First-principles data

[r²SCAN+rVV10] As2 Be1 K4 (R-3m), at 300 kelvin: median phonon MFP for thermal transport = 14 nm, κ-weighted median phonon speed = 1.9 km s⁻¹, median τ of heat-carrying phonons = 6.7 ps
[r²SCAN] Mn1 Mo2 W2 (R-3m): volume = 15.4 Å^3/atom
[r²SCAN] Rh1 Ti2 (I4/mmm), at 600 kelvin: size of cubic forces relative to harmonic forces in per cent for classical thermal motion = 14, 100 × τ_4ph⁻¹/τ_total⁻¹ for heat-carrying modes = 9, tunnelling contribution as a percentage of thermal conductivity = 1
[r²SCAN] Cs3 La2 O6 Y1 (C2/m): energy above the ground-state hull = 9 meV/atom, E_coh = 5.41 eV atom⁻¹, calculated density = 5.88 g/cm^3
[r²SCAN shifted to the HSE06 gap] α-cristobalite silica (P41212): ordinary refractive index at 589 nm = 1.47, n_c(589 nm) = 1.48 [experiment: refractive index 1.487 (at 589 nm, in the basal plane), refractive index 1.484 (low-temperature cristobalite (tetragonal), at 589 nm, along c)]
[HSE06] Ni2AgZn (Fm-3m), at 16 GPa: volume = 11.8 Å^3/atom
[HSE06 + SOC] CsK2PdF5 (P4/mbm), electrons (remark: The electrons are so heavy that they may hop rather than move in bands, which the calculation assumes): maximum S²σ/τ at room temperature = 5.8 ×10¹⁰ W/(m K² s), maximum S²σ/τ at 600 K = 3.6 ×10¹⁰ W/(m K² s), maximum S²σ/τ at 900 K = 2.5 ×10¹⁰ W/(m K² s)
[r²SCAN + SOC] Al8 As7 Sb1 (F-43m): Seebeck coefficient S of the undoped material at 600 K = -306 uV/K, Seebeck coefficient S of the undoped material at 900 K = -196 uV/K
[r²SCAN+rVV10 with HSE06 band edges] Ba3Si2As4 (C2/c), Ba vacancy, site 4e at 0 0.06 0.25, in the growth that favours it most: E_form at the VBM (q = -2) = 3.47 eV
[r²SCAN+U] F6 K1 Rb2 V1 (P-1): hole effective mass along a direction 8° from [110] = 49 mₑ
[Meep, on r²SCAN] Al3 Mn1 Os1 (I4mm): dense-line contrast of the mask = 95.2 %, mask-induced best-focus difference between two pitches = 5.2 nm
[r²SCAN+SOC] Fe3 Ta2 Zr1 (P4/mmm), (110)-layered antiferromagnetic order: total magnetic moment per atom = 0.00 Bohr magnetons per atom
[r²SCAN] Cu1 Ga1 Y1 (Pnma): resistivity × MFP, worst axis = 22.5 ×10⁻¹⁶ Ω m²
[r²SCAN+rVV10] F2 Hg1 In1 Tl1 (P21/m): D(E_F) with spin-orbit interaction = 0.012 per eV per atom
[HSE06] Am1 Fe2 O9 Ra3 (P-3m1): maximum magnitude of the atomic-sphere moment μ(Fe) = 3.91 μ_B, maximum magnitude of the atomic-sphere moment μ(Am) = 3.71 μ_B, maximum magnitude of the atomic-sphere moment μ(O) = 0.12 μ_B
[r²SCAN] O6 Pb1 Ra1 Te1 (P312): energy separation ΔE to the next valence band = 0.00 eV